DFT results

HSE03 run on GaAuNiSr [#160] finished: lowest zone-center optical phonon frequency (negative if imaginary) = 72.64 cm^-1
r2SCAN run on IrMgLa2Ca [#123] finished: average Bader volume of Ca = 30.6 Å3, average Bader volume of La = 34.2 Å3, average Bader volume of Mg = 16.0 Å3, average Bader volume of Ir = 51.4 Å3
r2SCAN run on Zn8Si18O47B2 [#5] finished: εs = 5
HSE06 + spin-orbit coupling run on CuBiCaS3 [#11], electron carriers finished: thermoelectric power at 900 K and a carrier density of 1e+18 cm⁻³ = -605 uV/K, thermoelectric power at 900 K and a carrier density of 1e+19 cm⁻³ = -430 uV/K, thermoelectric power at 900 K and a carrier density of 1e+20 cm⁻³ = -236 uV/K, thermoelectric power at 900 K and a carrier density of 1e+21 cm⁻³ = -76 uV/K
r2SCAN run on CsCl-type PdYb finished: d ln μ/d ln V of the magnetic moment μ = -0.29, B = 79.8 GPa [experiment: bulk modulus 47.18 GPa (295 K, high-pressure X-ray diffraction)]
r2SCAN+rVV10 shifted to the HSE06 gap run on Po2Se [#186] finished: theoretical absorption edge offset above Eg = 0.30 eV, photon energy at which the direct absorption coefficient reaches 10 μm⁻¹ = 1.18 eV, direct-transition absorption coefficient α(589 nm) = 120 per μm, theoretical maximum power conversion efficiency of a 0.5 μm thick solar cell from direct absorption = 18.3 %
r2SCAN run on AlRh5Hf2B2 [#127] finished: boron 2p occupation number per atom = 2.5, B 2p-band center vs. EF (occupied states) = -5.02 eV
a dielectric-dependent hybrid + spin-orbit coupling run on PbHfO3/Ca0.5Pb0.5HfO3 on PbHfO3(001) finished: VBO (PbHfO3 − Ca0.5Pb0.5HfO3) = -0.132 eV, theoretical Eg(PbHfO3) = 3.48 eV, theoretical Eg(Ca0.5Pb0.5HfO3) = 4.42 eV
r2SCAN run on Ta2Ni3Si [R-3m] finished: magnetization = 0.42 T, Fermi-level spin polarization = 8 %
r2SCAN+rVV10 run on SnY4Sb2Se [#10] finished: theoretical band gap Eg = 0.0 eV
r2SCAN shifted to the HSE06 gap run on ZrH2Se [R3m] finished: refractive index perpendicular to the c axis at 589 nm = 2.87, nc(589 nm) = 3.77
r2SCAN+rVV10 run on α-Ga(111) grown on phase III KNO3(11-20) finished: minimum interfacial distance = 2.07 angstrom, interface dipole potential = 1.13 eV